Simulation summary

Task: estimate the PET-OMAD-S (machine-learned potential) result for AlB2-type YB2.
Answer: entropy at 298.15 K 46.02 J/(mol K)

Task: estimate the a learned potential, harmonic, on a structure that the potential relaxed and DFT didn't result for hexagonal intermetallic Hf6RuSn2 in P-62m (element: Sn).
Answer: ratio of the lowest phonon gap's upper edge to its lower (1 if there is no gap) by a learned potential 1, zero-point energy by a learned potential 21.9 meV per atom, vibrational entropy at 298 K by a learned potential 371.7 J/(mol K), mean frequency of Sn's vibrations by a learned potential 139 cm⁻¹ and root-mean-square displacement of Sn along one axis at 298 K by a learned potential 0.078 Å

Task: estimate the LDA result for rock-salt CaTe.
Answer: mean linear thermal expansion coefficient at 300 K 14.48 10⁻⁶/K, mean Grüneisen parameter at 300 K 1.453, heat capacity at constant pressure at 300 K 48.98 J/(mol K) and entropy at 298.15 K 78.80 J/(mol K)
In the lab, CaTe (Fm-3m) shows a standard entropy of 80.8 J/(mol K) (B1, 298.15 K).

Task: estimate the PBEsol result for cubic ordered Zr0.25Ti0.75N in Pm-3m.
Answer: mean linear thermal expansion coefficient at 300 K 6.871 10⁻⁶/K, mean Grüneisen parameter at 300 K 1.857, heat capacity at constant pressure at 300 K 38.80 J/(mol K) and entropy at 298.15 K 33.22 J/(mol K)

Task: estimate the a learned potential, harmonic, at constant volume, on a structure that the potential relaxed and DFT didn't result for tetragonal thallium calcium fluoride TlCaF3 in P4/nmm.
Answer: harmonic heat capacity at 298 K by a learned potential 112.5 J/(mol K)

Q: What does PBEsol, quasi-harmonic to first order, at constant pressure give for NbB2 in R-3m?
A: The heat capacity at constant pressure at 300 K by PBEsol is 48.3 J/(mol K).
Experiment gives NbB2 (hexagonal, P6/mmm) a heat capacity of 48 J/(mol K).

Q: What does PBEsol give for tetragonal mercury aluminum gallium sulfide HgAlGaS4 in I-4?
A: The mean electronic relative permittivity is 6.505, the mean linear thermal expansion coefficient at 300 K is 8.244 10⁻⁶/K, the mean Grüneisen parameter at 300 K is 0.617, the heat capacity at constant pressure at 300 K is 155.47 J/(mol K), the entropy at 298.15 K is 214.06 J/(mol K) and the long-wavelength refractive index (mean over directions) is 2.550.

Task: estimate the PET-OMAD-S (machine-learned potential) result for rock-salt KI.
Answer: mean linear thermal expansion coefficient at 300 K 38.99 10⁻⁶/K, mean Grüneisen parameter at 300 K 1.454, heat capacity at constant pressure at 300 K 51.86 J/(mol K) and entropy at 298.15 K 109.84 J/(mol K)
Experiment gives it a linear thermal expansion coefficient of 40.3 10⁻⁶/K (cubic), a Grüneisen parameter of 1.63 (298.15 K, thermodynamic), a heat capacity of 13.16 cal/(mol K) (298 K) and a standard entropy of 106.32 J/(mol K) (298.15 K).

Q: What does PET-OMAD-S (machine-learned potential) give for WC-type ZrS?
A: The lowest optical phonon at the zone centre (negative if imaginary) is 320.8 cm⁻¹, the mean linear thermal expansion coefficient at 300 K is 7.358 10⁻⁶/K, the mean Grüneisen parameter at 300 K is 1.447, the heat capacity at constant pressure at 300 K is 44.62 J/(mol K) and the entropy at 298.15 K is 48.04 J/(mol K).

Q: What does r²SCAN, harmonic, at constant volume give for rhombohedral calcium platinum oxide Ca4PtO6 in R-3c (element: Ca)?
A: The harmonic heat capacity at 298 K by r2SCAN is 222 J/(mol K).

Task: estimate the PBE result for rock-salt CsF.
Answer: mean linear thermal expansion coefficient at 300 K 43.39 10⁻⁶/K, mean Grüneisen parameter at 300 K 1.918, heat capacity at constant pressure at 300 K 52.50 J/(mol K) and entropy at 298.15 K 97.12 J/(mol K)
In the lab, it shows a linear thermal expansion coefficient of 32 10⁻⁶/K (298 K), a Grüneisen parameter of 1.49 (NaCl structure, 298 K, thermal expansion data), a heat capacity of 12.21 cal/(mol K) (298 K) and a standard entropy of 92.8 J/(mol K) (298.15 K, evaluated compilation).

Task: estimate the PET-MAD, anharmonic (SCPH), at 300 K, on a structure that the potential relaxed and DFT didn't result for monoclinic copper scandium selenide CuScSe2 in P21/m (temperature: 300).
Answer: volume at 300 K by SCPH in a learned potential 21.76 Å³ per atom and vibrational entropy at 300 K by SCPH in a learned potential 142.8 J/(mol K)

Task: estimate the PBEsol, harmonic result for cubic intermetallic HfAuGa in F-43m (element: Au).
Answer: ratio of the lowest phonon gap's upper edge to its lower (1 if there is no gap) by PBEsol 1.07, zero-point energy by PBEsol 25.5 meV per atom, vibrational entropy at 298 K by PBEsol 112.8 J/(mol K), mean frequency of Au's vibrations by PBEsol 121 cm⁻¹, mean force constant of Au by PBEsol 198 N/m and root-mean-square displacement of Au along one axis at 0 K by PBEsol 0.0295 Å

Task: estimate the PBEsol result for cubic KTaO3 (under 4 GPa).
Answer: mean linear thermal expansion coefficient at 300 K 4.389 10⁻⁶/K, mean Grüneisen parameter at 300 K 1.097, heat capacity at constant pressure at 300 K 100.45 J/(mol K) and entropy at 298.15 K 107.10 J/(mol K)
When KTaO3 (Pm-3m) at ambient pressure is measured, the heat capacity is 100 J/(mol K) (powder, 303.15 K, differential scanning calorimetry). When KTaO3 (cubic perovskite, Pm-3m) at ambient pressure is measured, the linear thermal expansion coefficient is 6.7 10⁻⁶/K (single crystal) and the Grüneisen parameter is 1.4 (298 K).

Q: What does PET-OMAD-S (machine-learned potential) give for zinc-blende BP?
A: The mean linear thermal expansion coefficient at 300 K is 2.863 10⁻⁶/K, the mean Grüneisen parameter at 300 K is 0.631, the heat capacity at constant pressure at 300 K is 30.26 J/(mol K) and the entropy at 298.15 K is 21.36 J/(mol K).
When BP (F-43m) is measured, the linear thermal expansion coefficient is 2.9 10⁻⁶/K (300 K), the heat capacity is 29.6 J/(mol K) (cubic) and the standard entropy is 26.8 J/(mol K) (zincblende, 298.15 K).

Task: estimate the PBEsol result for wurtzite MgS in P63mc.
Answer: lowest optical phonon at the zone centre (negative if imaginary) 84.59 cm⁻¹, mean linear thermal expansion coefficient at 300 K 3.882 10⁻⁶/K, mean Grüneisen parameter at 300 K 0.418, heat capacity at constant pressure at 300 K 43.92 J/(mol K) and entropy at 298.15 K 52.18 J/(mol K)
Experimentally, MgS (Fm-3m) has a heat capacity of 45.6 J/(mol K) (298.15 K, evaluated compilation) and a standard entropy of 50.33 J/(mol K) (298.15 K). Experimentally, MgS (cubic, Fm-3m) has a linear thermal expansion coefficient of 14.6 10⁻⁶/K.